When CsCeAuSe₃ (Cmcm, no. 63) is calculated with r²SCAN+rVV10, the mean atomic volume is 29.9 Å3/atom.

When Nb₄BSi (P4/mcc, no. 124) is calculated with DFT (PBEsol), the mean atomic volume is 14.7 Å3/atom.

We ran DFT (r2SCAN) on ZrPtGa (P-62m, no. 189) and found that its mean atomic volume is 17.6 Å3/atom.

When Mo₂RuNiSi₂ (F-43m, no. 216) is calculated with DFT (PBEsol), the mean atomic volume is 15.0 Å3/atom.

We ran DFT (r2SCAN) on Al2Se3 (I41md) and found that its mean atomic volume is 27.8 Å3/atom. As measured, Al2Se3 (Cc) has a volume of 24.63 Å³/atom (diffraction).

We ran MACE-MPA-0 (machine-learned potential) on CaO (Pm-3m) (at 4 GPa) and found that its mean atomic volume is 12.3 Å3/atom. In experiments on CaO (Fm-3m) at ambient pressure, the volume is 13.97 Å³/atom (293 K, diffraction).

We ran DFT (PBEsol) on CsCl-type NdHg and found that its mean atomic volume is 26.9 Å3/atom. Experimentally, it has a volume of 26.98 Å³/atom (diffraction).

We ran DFT (r2SCAN) on CsRbSiO₃ (C2/m, no. 12) and found that its mean atomic volume is 19.6 Å3/atom.

When Ga₇N₃As₃Sb (Imm2, no. 44) (+2% uniaxial deformation along [100]) is calculated with PET-MAD-S 1.6 (machine-learned potential), the mean atomic volume is 18.0 Å3/atom.

We ran r²SCAN+rVV10 on C₇H₇ClN₂ (P-1, no. 2) and found that its mean atomic volume is 10.2 Å3/atom. Experimentally, it has a volume of 10.85 Å³/atom (298 K, diffraction).

When karrooite (MgTi₂O₅) is calculated with DFT (PBEsol), the mean atomic volume is 11.3 Å3/atom. In experiments on it, the volume is 11.37 Å³/atom (diffraction).

We ran DFT (r2SCAN) on V₄Rh₃Ir (Pmc2₁, no. 26) and found that its mean atomic volume is 13.5 Å3/atom.